DFT results

r2SCAN meta-GGA predicts that dysprosium arsenate (I41/amd, tetragonal) has an ε_inf of 3.36, a lattice contribution to the static dielectric constant of 5.83, a refractive index n of 1.83, a birefringence of 0.115, a sub-bandgap reflectance of 0.086 and an electronic polarizability α_e of 8.23 Å³ per formula unit.
r2SCAN meta-GGA gives HfNb5 (Cmmm) a 44 component of the elastic stiffness tensor in Voigt notation of 24.0 GPa, a 55 component of the elastic stiffness tensor in Voigt notation of 31.6 GPa and a 66 component of the elastic stiffness tensor in Voigt notation of 49.9 GPa.
As measured, Mn3 Sn1 (P63/mmc) has a volume of 15.77 Å³/atom (diffraction). rVV10 gives Mn3 Sn1 (Fm-3m, cubic) (remark: not the ground state; doubtful) a V/N of 13.9 Å³/atom.
DFT (PBEsol) predicts that Cr2ZnGa (I4/mmm) (remark: doubtful) has a theoretical bandgap energy of 0.00 eV.
r2SCAN meta-GGA gives Ga2GeO5 (Pnnm) a V/N of 12.3 Å³/atom.
r2SCAN meta-GGA gives Ga1 Hf1 Rh2 (I4/mmm, tetragonal) a formation enthalpy of -0.98 eV atom⁻¹.
r²SCAN+rVV10 with HSE06 band edges predicts that Zn2SnO4(001) [spinel (100)] contacted by rock-salt NbN(100) (remark: this method failed a lab check: a barrier's change between two metals on one substrate) has an electron Schottky barrier of -0.31 eV and a hole Schottky barrier of 3.12 eV.
r2SCAN meta-GGA gives Ca7 Cu1 O12 Pt2 (C2, monoclinic) (for T = 600 K) a frequency ω at which the normalized cumulative κ_L of 100 nm grains reaches 50% of 65 1/cm and a frequency ω at which the normalized cumulative κ_L of 100 nm grains reaches 90% of 239 1/cm.